Within HISS, Co5CuAl6 (Cmmm) is found to have a net spin moment of 0.4 μB/atom.
InZn₂ (P6₃/mmc) was studied in r2SCAN, where its energy width ΔE of the hyperbolic window equals 0.00 eV and its mean interband ε″ (800–2500 nm) equals 95.
FeRb₂Br₄ (P1̄) was studied in r2SCAN+U+rVV10, where its E_form equals -1.5 eV per atom.
The (10-11) surface of Sc2HfN2 (R-3m) (ending in Sc over N and Hf) was studied in r2SCAN, where its WF equals 3.2 eV.
Fe3Ir4 (I4/mmm) was studied in PBEsol, where its intrinsic resistivity at 300 K equals 26 μΩ·cm.
MnNaBO₃ (C2/c) was studied in r2SCAN+U, where its me* at 12° from [101] equals 0.42 mₑ, its electron effective mass along [010] equals 0.56 mₑ and its me* at 20° from [101̄] equals 0.57 mₑ.
Within a hybrid's calculation of manganese's light (HSE06 ΔSCF on r2SCAN+U's structure, scaled to measurement), SrCa2AlO4F (I4/mcm) is found to have a photon energy of Mn(II) emission of 1.98 eV.
AlTcTh (Pnma) was studied in r2SCAN, where its interband imaginary permittivity ε″ at 3 eV equals 22 and its interband imaginary permittivity ε″ at 5 eV equals 11.
Within r2SCAN, Hf6ZnSe2 (P-62m) is found to have a calculated bandgap energy of 0.0 eV.
Within r2SCAN, Co₃Hf₂Si₄ (Cmce) is found to have an intraband plasma frequency of 2.94 eV, a vF,rms of 3.16 ×10⁵ m/s, a product of resistivity and mean free path of 20.5 ×10⁻¹⁶ Ω m², a minimum plasma frequency of 2.32 eV, a maximum Drude plasma frequency of 3.83 eV and a resistivity scaling figure of merit ρλ for the best axis of 13.6 ×10⁻¹⁶ Ω m².
Within r2SCAN, ScYO₃ (Pnma) is found to have a first-neighbor distance r(Sc–O) of 2.08 Å and a first-neighbor distance r(Y–O) of 2.22 Å.
Rb2U2VSe6 (C2/m) was studied in r2SCAN+rVV10, where its net spin moment equals 0.6 μB/atom.